V4SiSe4S4 (F-43m) by r²SCAN+U and PBEsol+U (remark: signs depend on the cell's orientation) => piezo constant e34 -0.07 C m⁻², piezo constant e36 0.12 C m⁻²
orthorhombic Ag2Br2F (No. 62) by r2SCAN => plasma frequency 1.80 eV, r.m.s. Fermi speed 1.96 ×10⁵ m/s, resistivity–mean free path product (ρλ) 36.7 ×10⁻¹⁶ Ω m², plasma frequency along the direction where it is lowest 0.92 eV, ωp,max 2.41 eV, electrical resistivity times electron mean free path (ρ·λ) for transport along the best axis 26.7 ×10⁻¹⁶ Ω m²
amorphous Hf50Y33Zr17 oxynitride with 22% N by r²SCAN with HSE06's shift (remark: a learned potential made the glass) => computed Tauc bandgap Eg 3.85 eV, refractive index at a wavelength of 633 nm 2.248
orthorhombic YAuSi2 (No. 63) by r2SCAN => ρλ product along the least favorable axis 21.0 ×10⁻¹⁶ Ω m²
triclinic C12H14MgN4O10 (No. 2) by r²SCAN+rVV10 => electric field gradient Vzz at Mg -0.85 ×10²¹ V/m², EFG asymmetry (Mg) 0.19, magnitude of e²qQ/h at the Mg site 4.10 MHz, highest nuclear quadrupole resonance frequency of magnesium 1.22 MHz
tetragonal Mg2Ru2P (No. 127) by r2SCAN => ΔEf -0.47 eV per atom
RbTbTe4 (P4/nbm) by r²SCAN+rVV10 => effective mass of electrons in the (001) plane 0.40 mₑ, electron m* (∥ c) 5.5 mₑ
Ti3Pt3PbSi2 (Imm2) by PBEsol (remark: without LO-TO splitting) => highest Γ-point phonon frequency 347 cm⁻¹
SrCa3Ge2 (Pmc21), at 300 K by r2SCAN => median mean free path Λ of thermal energy carriers 14 nm, median group velocity of heat-carrying phonons 2.3 km s⁻¹, median phonon scattering time for heat-carrying modes 5.6 ps
cubic Ba2TiSnO6 (No. 225), V_Ba by r²SCAN with HSE06 band edges => no-phonon line energy for electron trapping by the defect in charge state -1 3.80 eV, reorganisation energy λ for electron capture by a centre of charge -1 0.89 eV, avg. phonon energy (e⁻ capture at q = -1) 53 meV, Huang–Rhys factor (lower bound) for electron capture in the -1 charge state 16.7, classical activation energy for non-radiative electron capture by a centre of charge -1 2.38 eV, PL peak position for radiative electron capture by the -1 charge state 2.91 eV
orthorhombic BaLaCuS2Se (No. 63) by r2SCAN => directionally averaged hole effective mass (harmonic mean) 0.790 mₑ
paralstonite BaCa(CO3)2 by r2SCAN => pressure coefficient of the band gap dE_g/dP 0.5 meV/GPa, computed band gap volume deformation potential -0.03 eV, computed dE_g^dir/d ln V -0.09 eV, bulk modulus −V(∂P/∂V) 63.5 GPa; vs experiment: bulk modulus = 60 GPa (alstonite, earlier experiment)
trigonal SrYb(OH)2Br2 (No. 156) by r2SCAN => energy above the hull (EAH) 69 meV per atom, cohesive energy (E_coh) 4.24 eV per atom, ρ 5.05 g/cc, SOC-corrected formation energy -2.126 eV per atom
trigonal Sn2PtS3Se3 (No. 156) by SevenNet-l3i5+D3(BJ) (machine-learned potential) => lowest q = 0 optical phonon frequency ν_opt (minus sign if imaginary) 28.05 cm⁻¹
pyrochlore Lu2Ru2O7 by r2SCAN => Pugh's ratio B/G 2.18, longitudinal elastic wave velocity (vl) 6.33 km s⁻¹, transverse acoustic velocity 3.38 km s⁻¹, mean sound speed 3.77 km s⁻¹, ΘD 497 K, glass limit of κ_lat 1.4 W m-1 K-1
orthorhombic Sc2BiTe (No. 57) by the Boltzmann equation for a metal (on r²SCAN's electron-phonon coupling, with PBEsol's spin-orbit correction) => electron mean free path λ (300 K) 8.1 nm, phonon-limited electrical resistivity at 300 K 30.80 micro-ohm cm, ρ(300 K) for 8 nm × 8 nm wire (r2SCAN, SOC-corrected where applicable) 38.7 micro-ohm cm, Drude relaxation time at 300 K (r2SCAN, with any spin-orbit correction) 18.3 fs, resistivity along the most resistive direction divided by that along the least resistive (r²SCAN, any spin-orbit correction included) 1.79, phonon-limited resistivity at 300 K along the most conductive direction (r2SCAN, with any spin-orbit correction) 22.31 micro-ohm cm